We ran HSEsol+SOC on Al_In (site 2 of 2) in In3GaAs4 (Pmm2, No. 25) (1 out of 12) and found that its theoretical maximum gap around the Fermi energy is 0.590 eV and its theoretical highest occupied to lowest unoccupied eigenvalue gap is 0.590 eV. In the lab, undoped In3GaAs4 (alloy, F-43m) shows a band gap of 0.57 eV (13 K, photoluminescence).

We ran DD-r2SCANH on Pb_In in AgInGeS4 (I-4, No. 82) (1 out of 5) and found that its theoretical maximum gap around the Fermi energy is 1.224 eV, its theoretical highest occupied to lowest unoccupied eigenvalue gap is 0.996 eV, its net spin magnetisation per cell is 0.999 μB and its max. atomic spin moment ms is 0.143 μB.

We ran TM on stannite-type Cu2HgSiTe4 and found that its theoretical maximum gap around the Fermi energy is 0.202 eV and its theoretical highest occupied to lowest unoccupied eigenvalue gap is 0.202 eV.

When Se_S (site 2 of 3) in wurtzite-stannite Ag2HgSnS4 (1 out of 16) is calculated with evGW0@r2SCAN, the theoretical maximum gap around the Fermi energy is 0.549 eV and the theoretical highest occupied to lowest unoccupied eigenvalue gap is 0.549 eV. As measured, undoped Ag2HgSnS4 (wurtzite-stannite, Pmn21) has a band gap of 1.32 eV.

When RbKMg2Bi2 (P4mm) is calculated with LDA, the theoretical maximum gap around the Fermi energy is 0.457 eV and the theoretical highest occupied to lowest unoccupied eigenvalue gap is 0.457 eV.

We ran PBEsol on a neutral O vacancy in SrB2PbO6 (R-3) (40-atom cell) and found that its theoretical maximum gap around the Fermi energy is 1.789 eV and its theoretical highest occupied to lowest unoccupied eigenvalue gap is 1.290 eV.

We ran HSE06 on NbVO5 (Pmn21, No. 31) and found that its theoretical maximum gap around the Fermi energy is 3.482 eV and its theoretical highest occupied to lowest unoccupied eigenvalue gap is 3.482 eV.

When tungsten trioxide (P-421m, No. 113) is calculated with HSE06, the theoretical maximum gap around the Fermi energy is 2.496 eV and the theoretical highest occupied to lowest unoccupied eigenvalue gap is 2.496 eV. Experimentally, WO3 (phase not stated) has a band gap of 2.8 eV (indirect, approximate).